With hybrid DFT (HSE06), we obtain for Ti9Al3CN2 (space group P-3m1) a volume of 13.9 Å³/atom.
Calculations on SrAgScTe2Se (space group Cmcm) with r2SCAN+rVV10 yield an electron density of states mass of 0.73 m_e, an effective density of conduction states at 300 K of 1.6e+19 per cm³, a distance to the next conduction band of 0.09 eV, a hole mass of 0.40 m_e, a hole density of states mass of 0.49 m_e and an effective density of valence states at 300 K of 8.6e+18 per cm³.
With DFT (r2SCAN), we obtain for PdPtZn₂ (space group No. 123) an electrons per atom (filled shells, Pd 4d) of 9.6, a band centre from the Fermi level (filled shells, Pd 4d) of -3.23 eV, an electrons per atom (filled shells, Pt 5d) of 9.3, a band centre from the Fermi level (filled shells, Pt 5d) of -3.53 eV, an electrons per atom (filled shells, Zn 3d) of 10 and a band centre from the Fermi level (filled shells, Zn 3d) of -7.47 eV.
Calculations on neutral interstitial As (Asᵢ) in AlAsGa₆Sb₆ (space group No. 160) (supercell of 42 atoms) with hybrid DFT (HSE06) yield a density of states within about 0.4 eV of the Fermi level of 0.096 states/eV per atom.
Calculations on free holes in GaO₆Sc₃ (space group No. 36) with r2SCAN + SOC yield a Seebeck coefficient at 900 K (doping 1e+18 per cm³) of 789 μV/K, a Seebeck coefficient at 900 K (doping 1e+19 per cm³) of 591 μV/K, a Seebeck coefficient at 900 K (doping 1e+20 per cm³) of 395 μV/K and a Seebeck coefficient at 900 K (doping 1e+21 per cm³) of 214 μV/K.
With r2SCAN+U, we obtain for AgNiF6 (space group R-3) an energy above hull of 26 meV/atom and a density of 4.75 g/cm³.
Calculations on sillenite-type Bi₁₂GeO₂₀ with optB88-vdW yield a calculated band gap of 2.42 eV. Measurements on it find a band gap of 3.25 eV (optical).
With DFT (r2SCAN), we obtain for Co₃PW₂ (space group No. 194) a colour CIELAB (L*) of 79, a colour CIELAB (a*) of -2, a colour CIELAB (b*) of 2 and a colour CIELAB (C*) of 3.
With DFT (r2SCAN), we obtain for BiPt₄Sn₃Sr₂ (space group No. 115) an interband ε2 (0.5 eV) of 62, an interband ε2 (0.75 eV) of 53, an interband ε2 (1 eV) of 40, an interband ε2 (1.25 eV) of 29, an interband ε2 (1.5 eV) of 19 and an interband ε2 (2 eV) of 13.
With r2SCAN+rVV10, we obtain for C₁₂H₂₀N₁₂Na₂NiO₁₈ (space group No. 2) a volume of 8.9 Å³/atom.
With DFT (r2SCAN), we obtain for epsilon-Ag₃Sn (+2% (001) biaxial strain) (remark: doubtful) an energy relative to the unstrained cell of 4.985 meV/atom.
Calculations on the (11-20) surface of Er3CuSnS7 (space group P63) (ending in half a plane of Cu2Sn2S2 over ErS2) with DFT (r2SCAN) (remark: 4f levels left out) yield a filled surface states above valence top of 0.41 eV and a tensile surface stress averaged over directions of 0.0 N/m.
With DFT (PBEsol), we obtain for the (100) surface of CsGaSe2 (space group C2/c) (10.5 Å film) a surface energy of 0.19 J/m2.
With PET-MAD-S 1.6 (machine-learned potential), we obtain for InNSc₂Y (space group No. 123) a volume of 19.4 Å³/atom.
With DFT (r2SCAN), we obtain for C₂KN₅O₂ (space group No. 2) a formation energy of -0.02 eV/atom.
Calculations on CaCu₄Ga₂Zn (space group No. 166) with DFT (r2SCAN) yield a states at the Fermi level per eV per atom of its element (Ca 3d) of 0.49, a states at the Fermi level per eV per atom of its element (Cu 3d) of 0.10, a states at the Fermi level per eV per atom of its element (Zn 3d) of 0.009, a states at the Fermi level per eV per atom of its element (Ga 4s) of 0.063 and a states at the Fermi level per eV per atom of its element (Ga 4p) of 0.55.
Calculations on YZr2Ga (space group Cmcm) with DFT (r2SCAN) yield a nearest neighbours (Zr–Ga) of 2.98 Å and a nearest neighbours (Y–Ga) of 3.07 Å.
Calculations on InSTe (001) (space group No. 63) (14.2 Å thick layer) with HSE12s+SOC (remark: doubtful: it includes the strain energy of another functional's geometry) yield a surface energy of 0.17 J/m2.
With r2SCAN + SOC, we obtain for holes in Ba3Bi2Te2S4 (space group R-3m) (remark: The undoped crystal's own electrons and holes change the coefficient by 10 μV/K or more up to 10¹⁸ per cm³ at 300 K, up to 10¹⁹ at 600 K and up to 10²⁰ at 900 K, and the second set's often at heavier doping and lower temperature too. Those values, of which some even have their sign reversed, hang on the gap, and on giving electrons and holes the same relaxation time. r2SCAN usually makes a gap too narrow. HSE06 gives these bands a gap of 0.33 eV) a Seebeck coefficient at 300 K (doping 1e+18 per cm³) of 334 μV/K, a Seebeck coefficient at 300 K (doping 1e+19 per cm³) of 161 μV/K and a Seebeck coefficient at 300 K (doping 1e+20 per cm³) of 45 μV/K.
With DFT (r2SCAN), we obtain for SrCu2AlSi (space group Imm2) a nearest neighbours (Cu–Si) of 2.44 Å, a nearest neighbours (Cu–Al) of 2.51 Å and a nearest neighbours (Sr–Cu) of 3.17 Å.
With PBEsol+DMFT, we obtain for a two-dimensional (2D) nanosheet of Cr₂NbSe₆ (space group No. 12) (1 ML) a largest lasting moment of a d shell in the paramagnet of 2.895 μB and a largest instantaneous moment of a d shell of 3.194 μB.
Calculations on S₄Se₃Y₈ (space group No. 12) with DFT (r2SCAN) yield a plasma frequency of 2.81 eV, a rms Fermi velocity of 3.98 ×10⁵ m/s, a resistivity times mean free path of 27.6 ×10⁻¹⁶ Ω m², a lowest plasma frequency of 2.51 eV, a highest plasma frequency of 3.28 eV and a resistivity times mean free path along best axis of 20.4 ×10⁻¹⁶ Ω m².
With hybrid DFT (HSE06), we obtain for the oxygen 1s core state in O₄Sn₃ (space group No. 14) a binding energy from the valence band top of 528.27 eV.
Calculations on Cl₆Cs₂NaSm (space group No. 225) with SCAN+rVV10 yield a calculated band gap of 0.00 eV. In experiments on Cl6Cs2NaSm (Fm-3m), the optical gap is 4.71 eV (nanostructure, UV-vis absorption).
With DFT (r2SCAN), we obtain for CoPdSb₂ (101̄0) (space group No. 164) (17.1 Å thick layer) a surface energy of 0.91 J/m2.
With DFT (r2SCAN), we obtain for BaS₃ (100) (space group No. 41) (10.3 Å thick layer) a calculated smallest direct gap of 1.411 eV. In experiments on BaS3 (P-421m), the optical gap is 2.6 eV (give or take 0.1, at room temperature, from a Tauc plot of transmittance, on a polycrystalline film).
With r2SCAN+rVV10, we obtain for the Y (0001)–TaN-terminated TaN (112̄1) (ε-TaN type) interface (remark: this method failed its lab check) a work of separation of 3.33 J/m², a work of adhesion (at most twice the metal's surface energy) of 2.42 J/m² and a contact angle of 0 degrees.
Calculations on As₂ScZr (space group No. 123) with DFT (r2SCAN) yield a permittivity at 633 nm (ε1) of 6.0 and a permittivity at 633 nm (ε2) of 9.4.
Calculations on CsGe₂I₆ (space group No. 225) with r2SCAN, from the optical spectrum yield a plasma energy of the free electrons of 2.32 eV.
Calculations on Al4B2As5Sb (space group P3m1) with DFT (r2SCAN) yield a density of 4.156 g/cm³, a mean distance to the nearest neighbour of 2.303 Å, a lattice constant a of 3.872 Å, a lattice constant c of 19.26 Å and a mean distance from the Al site to its 4 nearest neighbours of 2.454 Å.
Calculations on Na6Au2Zn (space group C2/m) with DFT (r2SCAN) yield a density of 4.11 g/cm³, a cohesive energy of 1.82 eV/atom and a states at Fermi level of 0.307 per eV per atom.
Calculations on free holes in AgAuS (space group No. 11) with HSE06 + SOC yield a highest power factor over relaxation time (300 K) of 7.0 ×10¹⁰ W/(m K² s), a highest power factor over relaxation time (600 K) of 19 ×10¹⁰ W/(m K² s) and a highest power factor over relaxation time (900 K) of 34 ×10¹⁰ W/(m K² s).